Task: estimate the r2SCAN result for the CuCs2F6(1 0 0) surface [I4/mmm] (terminated by 2 F, with Cs2CuF2 beneath, from the bulk band edges).
Answer: surface ionization potential 7.86 eV

Q: What does r2SCAN+U give for the VBe4O5(11-20) surface [P3m1]?
A: The surface ionization potential is 3.01 eV.

Task: estimate the r2SCAN result for the zircon-type scandium orthoarsenate(1 1 0) surface (terminated by 2 O, with ScAs beneath, from the bulk band edges).
Answer: surface ionization potential 8.56 eV

Task: estimate the HSE06 result for the (100) surface of InGa5N6 [C2] (14.6 Å film).
Answer: surface ionization potential 6.41 eV

Task: estimate the HSE06 result for the (1 0 -1) facet of Bi2Se3 (bismuth triselenide) [P2_1/m] (Se-terminated, with Se and Bi beneath, from the bulk band edges).
Answer: surface ionization potential 5.69 eV

Q: What does HSE06 give for the Ta2Ca4O9(1 0 -2) surface [P2_1/c] (CaO-terminated, with 2 O beneath, from the bulk band edges)?
A: The surface ionization potential is 6.38 eV.

Task: estimate the r2SCAN result for the HfCa2O4(1 1 0) surface [Pbam] (Ca-terminated, with O beneath, from the bulk band edges).
Answer: surface ionization potential 4.41 eV

Q: What does PBEsol give for the (11-20) surface of Ca2LuSbO6 [R-3] (8.6 Å film)?
A: The surface ionization potential is 5.78 eV.

Task: estimate the r2SCAN+rVV10 result for the (1 0 0) facet of PH4Br (phosphonium bromide) [P4/nmm].
Answer: surface ionization potential 6.03 eV

Q: What does HSE06 give for the NbTaO4(0 0 1) surface [C2/m] (O-terminated, with Ta beneath, from the bulk band edges)?
A: The surface ionization potential is 5.72 eV.

Q: What does r2SCAN+rVV10 give for the (0001) surface of TlInS2-II [R-3m]?
A: The surface ionization potential is 4.49 eV.

Task: estimate the r2SCAN result for the Ga2In4O9(3 1 -1) surface [C2/c].
Answer: surface ionization potential 6.15 eV

Q: What does PBEsol give for the CdLiPSe4(1 0 0) surface [I-4] (12.4 Å thick film)?
A: The surface ionization potential is 5.83 eV.

Task: estimate the HSE06 result for the orthorhombic barium difluoride(0 0 1) surface [Pnma] (F-terminated, with Ba beneath, from the bulk band edges).
Answer: surface ionization potential 7.98 eV

Task: estimate the HSE06 result for the PdCoZnO4(0 1 1) surface [Imma] (terminated by a half layer of Pd, with Zn beneath, from the bulk band edges).
Answer: surface ionization potential 5.78 eV

Q: What does rev-vdW-DF2 give for the (001) surface of BaMgS2 [Pnma] (6.9 Å film)?
A: The surface ionization potential is 5.89 eV.

Task: estimate the HSE06 result for the wurtz-stannite GaCd2AgSe4(0 1 0) surface (Se-terminated, with Ag beneath, from the bulk band edges).
Answer: surface ionization potential 6.36 eV

Task: estimate the HSE06 result for the (001) surface of Mg2SnGeP4 [I-4] (ending in half a plane of P over MgGe, from the bulk band edges).
Answer: surface ionization potential 5.98 eV

Task: estimate the HSE06 result for the CaSr5O6(1 1 1) surface [C2/m] (Sr2O2-terminated, with SrCaO2 beneath, from the bulk band edges).
Answer: surface ionization potential 4.59 eV

Task: estimate the r2SCAN result for the AlRbS2(1 1 0) surface [Ama2] (13.1 Å thick film).
Answer: surface ionization potential 5.50 eV

Task: estimate the HSE06 result for the (010) surface of InGa2As3 [Cc] (ending in InGaAs over As, from the bulk band edges).
Answer: surface ionization potential 5.22 eV

Task: estimate the r2SCAN result for the Na2Se2O7(0 0 1) surface [P-1].
Answer: surface ionization potential 7.80 eV

Q: What does HSE06 give for the (01-12) surface of CaMoF6 [R-3] (ending in F over 2 F, from the bulk band edges)?
A: The surface ionization potential is 7.37 eV.

Experiment gives GaSe (P-6m2) a surface ionisation energy of 5.4 eV (ultraviolet photoemission in ultrahigh vacuum).
Task: estimate the HSE06 result for the γ-gallium monoselenide(0001) surface [R3m] (Se-terminated, with Ga beneath, from the bulk band edges).
Answer: surface ionization potential 5.49 eV

Task: estimate the LDA result for a sheet of YHSe2 [P21/m] (2 layers).
Answer: surface ionization potential 6.08 eV

Task: estimate the r2SCAN result for the (0001) facet of Li2ZrF6 (dilithium hexafluorozirconate) [P-31m] (terminated by a half layer of Li, with 3 F beneath, from the bulk band edges).
Answer: surface ionization potential 8.36 eV

Task: estimate the r2SCAN+rVV10 result for the Mg3SSe2(0 1 0) surface [Cc] (12.4 Å thick film).
Answer: surface ionization potential 6.42 eV

Q: What does r2SCAN give for the Ir2YBa4NaO12(0001) surface [R-3m]?
A: The surface ionization potential is 3.17 eV.

Q: What does HSE06 give for the VBiCaO5(0 1 0) surface [Pbca] (O-terminated, with Ca beneath, from the bulk band edges)?
A: The surface ionization potential is 6.91 eV.

Q: What does HSE06 give for the tetragonal scheelite bismuth orthovanadate(1 1 2) surface (O-terminated, with O beneath, from the bulk band edges)?
A: The surface ionization potential is 7.61 eV.

Task: estimate the r2SCAN result for the (110) surface of HfWO4 [I41md] (9.6 Å film).
Answer: surface ionization potential 4.36 eV

Q: What does r2SCAN+rVV10 give for the BiBeCs4As(0 0 1) surface [P2_1/m]?
A: The surface ionization potential is 2.09 eV.